compound & symmetry & case & method & remark & result & experimental value \\
\hline
rhombohedral BaRhZnIn & R3m, no. 160 & - & DFT-r2SCAN & - & shear modulus 15.0 GPa; modulus of elasticity 40.9 GPa; transverse contraction ratio 0.37; volumetric mass density 6.66 g/cm3; hydrostatic bulk modulus 50.3 GPa; universal anisotropic index 0.32 & - \\
rhombohedral ordered Ba$_{0.25}$Sr$_{0.25}$Ca$_{0.5}$Au & R-3m, no. 166 & - & DFT-r2SCAN & - & elastic constant C$_{11}$ 69.9 GPa; elastic constant C$_{12}$ 39.8 GPa; elastic constant C$_{13}$ 27.1 GPa; elastic constant C$_{33}$ 27.4 GPa; elastic constant C$_{44}$ 19.9 GPa; elastic constant C$_{14}$ -1.5 GPa & - \\
CoGe$_{2}$(110)/cubic CdS(100) interface & - & - & r2SCAN+rVV10 & - & shortest interfacial contact distance 2.25 Å; potential step due to the interface dipole -1.53 eV & - \\
L12-ordered Fe$_{3}$Pt & - & +3% (111) biaxial strain & SCAN & - & density of states within about 0.2 eV of the Fermi energy 0.633 states/eV per atom; average v$_{F}$ 3.832 10⁵ m/s; degree of spin polarisation around E$_{F}$ -63.98 %; maximum spin magnetic moment on a single atom 3.057 μB & unstrained Fe3Pt (ordered fcc, Pm-3m): ordered moment = 2.7 μB (for Fe) \\
Sr$_{2}$V$_{0.25}$Mn$_{0.75}$O$_{4}$ & I4/mmm, no. 139 & random solid solution & r2SCAN+U & - & mixing enthalpy ΔH$_{mix}$ -5.5 meV atom⁻¹; interaction parameter Ω -0.206 eV per shared site; volumetric mass density 5.31 g/cm3; deviation from Vegard's law, (V − V$_{Vegard}$)/V$_{Vegard}$ 1.2 % & - \\
Cu4ZrTe4 & I-42m & - & Boltzmann equation in r2SCAN & - & lattice thermal conductivity anisotropy ratio κ$_{max}$/κ$_{min}$ at room temperature (BTE, r2SCAN) 1.30; smallest eigenvalue of the κ$_{L}$ tensor at room temperature (r2SCAN-BTE) 2.43 W m⁻¹ K⁻¹; mean phonon Γ/ω (r2SCAN, 300 K) 2.6 %; lattice thermal conductivity (κ$_{xx}$ + κ$_{yy}$ + κ$_{zz}$)/3 at room temperature (r2SCAN, BTE) 2.91 W m⁻¹ K⁻¹ & - \\
rhombohedral LaRh$_{2}$PdGa$_{4}$ & R-3m, no. 166 & - & DFT-r2SCAN & - & Fermi-level density of states 0.43 per eV per atom & - \\
Ca2SeS & R-3m & at 600 K & DFT-r2SCAN & - & lattice thermal conductivity (k$_{L}$) 4.6 W m⁻¹ K⁻¹; isotopically pure lattice thermal conductivity 4.7 W m⁻¹ K⁻¹; lattice thermal conductivity κ$_{L}$ for 100 nm grains 3.6 W m⁻¹ K⁻¹; lattice thermal diffusivity 2.8 mm²/s; constant-volume heat capacity 1.66 MJ/(m³ K); heat-capacity-weighted anharmonic linewidth (% of frequency) 2.3 & - \\
rhombohedral ordered Ga$_{0.4}$Al$_{0.6}$P$_{0.6}$As$_{0.4}$ & R3m, no. 160 & +1% (0001) biaxial strain & DFT-PBEsol & - & lowest optical-branch frequency at the BZ center (negative for an imaginary mode) 49.67 1/cm & - \\
CdSnPAs & I212121 & -2% biaxial strain in the (100) plane & N12 & without LO-TO splitting & highest phonon wavenumber at q = 0 (without LO–TO splitting) 335 1/cm & - \\
double perovskite LiLa$_{2}$OsO$_{6}$ & - & - & DFT-r2SCAN & - & enthalpy of formation -2.72 eV/atom & - \\
cubic Co$_{7}$Ru & Fm-3m, no. 225 & - & DFT-r2SCAN & - & wavelength of the reflectance dip 420 nm; reflectance at the local minimum of the reflection spectrum 57 % & - \\
TiCu5 & Cmmm & - & DFT-r2SCAN & - & ε$_{2}$ at 3 eV excluding the intraband (Drude) term 29; ε$_{2}$ at 5 eV excluding the intraband (Drude) term 4.7 & - \\
BaSrMn2O6 & P63/mmc & (10-10) surface, ending in half a plane of Ba2O2 over 2 O, from the bulk band edges & r2SCAN+U & - & valence band maximum below the vacuum level 4.51 eV & - \\
rhombohedral Ba$_{2}$AuP & R-3m, no. 166 & (11-20) face, 18.5 Å slab & mBEEF & doubtful: it includes the strain energy of another functional's geometry & surface energy γ 0.57 J/m^2 & - \\
MnReB8 & P2/m & - & DFT-PBEsol & - & V/N 7.7 A^3/atom & - \\
monoclinic Ti$_{2}$NbC$_{2}$ & C2/c, no. 15 & - & PET-OMat-S (machine-learned potential) & - & bulk elastic modulus 171 GPa & - \\
orthorhombic ordered TiTa$_{0.5}$Nb$_{0.5}$ & Cmcm, no. 63 & - & DFT-r2SCAN & - & V$_{zz}$ at the Ti nucleus -2.60 ×10²¹ V/m²; EFG asymmetry parameter η at the Ti site 0.72; Ti quadrupolar coupling magnitude 15.5 MHz; highest zero-field quadrupole resonance frequency of the Ti nuclei 3.14 MHz; V$_{zz}$ at the Ta nucleus 1.55 ×10²¹ V/m²; EFG asymmetry parameter η at the Ta site 0.23 & - \\
SrAu2GeSe4 & I222 & - & HSE06+SOC & - & undoped conductivity σ along lattice vector a divided by scattering time τ at 600 K 5.4e-05 ×10¹⁸ per Ω m s; undoped conductivity σ along lattice vector a divided by scattering time τ at 900 K 0.0039 ×10¹⁸ per Ω m s; intrinsic σ/τ along b at 600 K 7.6e-05 ×10¹⁸ per Ω m s; intrinsic σ/τ along b at 900 K 0.0050 ×10¹⁸ per Ω m s; σ$_{c}$/τ (undoped, 600 K) 9.4e-05 ×10¹⁸ per Ω m s; σ$_{c}$/τ (undoped, 900 K) 0.0064 ×10¹⁸ per Ω m s & - \\
MgPd2PtO6 & Cmmm & - & DFT-r2SCAN & - & enthalpy of formation -1.06 eV/atom & - \\
orthorhombic tellurium dioxide (TeO$_{2}$) & Fdd2, no. 43 & +3% equibiaxial strain in (001), other strain components zero & DFT-PBEsol & - & lowest optical-branch frequency at the BZ center (negative for an imaginary mode) 130.2 1/cm; average high-frequency dielectric constant 4.932; isotropically averaged refractive index n(λ → ∞) 2.221 & unstrained TeO2 (P41212): refractive index = 2.26 (at 633 nm); unstrained TeO2 (alpha, tetragonal paratellurite, P41212): electronic permittivity = 5.38 (single crystal, along c, 300 K, FT-IR reflectance) \\
monoclinic SnSiSe$_{3}$ & P2$_{1}$/c, no. 14 & substitutional phosphorus on the silicon site & DD-RSH-CAM & - & transition level ε(1+/1−) measured from the VBM 1.17 eV; transition level ε(1+/1−) measured down from the CBM 1.21 eV & - \\
Pd3Cu & P63/mmc & - & DFT-r2SCAN & - & hydrostatic bulk modulus 174 GPa & - \\
monoclinic La$_{3}$Pt$_{4}$Ge$_{2}$ & C2/m, no. 12 & (010) face, 6.5 Å slab & DFT-PBEsol & - & nearest-neighbor distance averaged over all atoms 2.648 Å; slab thickness d between the centres of the outermost atoms 4.724 Å; shortest interatomic distance d$_{min}$ 2.398 Å & - \\
rhombohedral chromium(III) fluoride (CrF$_{3}$) & R-3c, no. 167 & - & DFT-r2SCAN & - & degree of cancellation of the positive thermal expansivity contribution by negative-γ phonon modes at room temperature (r2SCAN meta-GGA) 0.00 %; mean linear thermal expansion coefficient at room temperature within the full quasi-harmonic approximation (r2SCAN) 19.9 10⁻⁶/K; thermoelastic relaxation strength Δ$_{TE}$ (r²SCAN, T = 300 K) 10.16 parts per thousand & - \\
monoclinic BaCa$_{2}$F$_{7}$ & C2/m, no. 12 & - & DFT-r2SCAN & - & Pugh's ratio B/G 1.97; compressional wave velocity 5.19 km/s; transverse acoustic velocity 2.86 km/s; Debye-averaged speed of sound 3.18 km/s; Θ$_{D}$ 391 K; minimum lattice thermal conductivity κ$_{min}$ 1.0 W m⁻¹ K⁻¹ & - \\
cubic YCuAuIn & F-43m, no. 216 & - & DFT-r2SCAN & - & N(E$_{F}$) with SOC 0.37 per eV per atom & - \\
m-hafnium oxide & - & substitutional barium on the hafnium site neighboring substitutional lanthanum on the hafnium site & DFT-HSE06 & shallow levels aren't counted & lowest stable charge state -3 e & - \\
rhombohedral gallium telluride (GaTe) & R-3m, no. 166 & evaluated at temperature T = 300 K & r2SCAN+rVV10 & - & median phonon mean free path for heat conduction 85 nm; median speed of heat-carrying phonons 1.8 km/s; median relaxation time of heat-carrying phonons 45 ps & - \\
monoclinic YScZr$_{2}$As$_{4}$ & P2/m, no. 10 & - & DFT-r2SCAN & - & CIELAB lightness L* 67; a* value -3; b* (CIELAB color) -2; chroma (C*$_{ab}$) 4 & - \\
tetragonal TiPd$_{2}$Al$_{3}$ & P4/mmm, no. 123 & - & DFT-r2SCAN & - & orbital-resolved DOS at E$_{F}$ for Ti 3d (eV⁻¹ per Ti atom) 0.98; orbital-resolved DOS at E$_{F}$ for Pd 4d (eV⁻¹ per Pd atom) 0.19; orbital-resolved DOS at E$_{F}$ for Al 3p (eV⁻¹ per Al atom) 0.23 & - \\
monoclinic PdZnInGa & Cm, no. 8 & - & DFT-r2SCAN & - & ρλ along the worst axis 13.3 ×10⁻¹⁶ Ω m² & - \\